First-principles data

mBEEF predicts that L10 CoPt [P4/mmm] has a total magnetic moment per atom of 1.18 μB/atom. In experiments on it, the net moment is 1.2 μB/atom.